trigonal Mg3Lu2Sc (space group P-3m1) by PET-OMAD-S (machine-learned potential) → bulk modulus B 47 GPa
perovskite CoInO3 (space group Pnma) by DFT-PBE → bulk modulus B 195 GPa
alpha-strontium by DFT-PBEsol → bulk modulus B 12 GPa [lab value: bulk modulus = 11.6 GPa (300 K)]
ZnGeN2 (space group R-3m) by DFT-PBEsol → bulk modulus B 216 GPa
L21 Ni2NbSn by DFT (r2SCAN) → bulk modulus B 189 GPa
cubic Li2PtGa (space group F-43m) by DFT-PBEsol → bulk modulus B 93 GPa
3R-copper aluminum oxide by DFT-PBEsol → bulk modulus B 182 GPa [lab value: bulk modulus = 200 GPa (high-pressure X-ray diffraction)]
magnesium metagermanate ilmenite by PET-OMAD-S (machine-learned potential) → bulk modulus B 174 GPa [lab value: bulk modulus = 195 GPa (ilmenite, diamond-anvil powder XRD)]
Mn2CuBe6 (space group P-3m1), no spin by DFT (r2SCAN) → bulk modulus B 171 GPa
CsTlPo2 (space group I4/mcm) by r²SCAN+rVV10 → bulk modulus B 17 GPa
EuMg2Sb2 (space group P-3m1) by DFT-PBE → bulk modulus B 39 GPa
wurtzite AlN (space group P63mc), at 10 GPa by DFT-PBEsol → bulk modulus B 240 GPa [lab value: AlN (wurtzite, P63mc) at ambient pressure: bulk modulus = 202 GPa]
hexagonal titanium diboride (TiB2) (space group P6/mmm), using the MgB2 cell parameters by PET-OMAD-S (machine-learned potential) → bulk modulus B 163 GPa [lab value: unstrained TiB2 (P6/mmm): bulk modulus = 250 GPa (single crystal, 300 K, rectangular parallelepiped resonance)]
tetragonal MgTcGe4 (space group I4/mcm) by DFT (r2SCAN) → bulk modulus B 91 GPa
Mg3ZnTe4 (space group P-43m) by PET-OMAD-S (machine-learned potential) → bulk modulus B 37 GPa
tetragonal Ta2NiC2 (space group I4/mmm) by DFT (r2SCAN) → bulk modulus B 281 GPa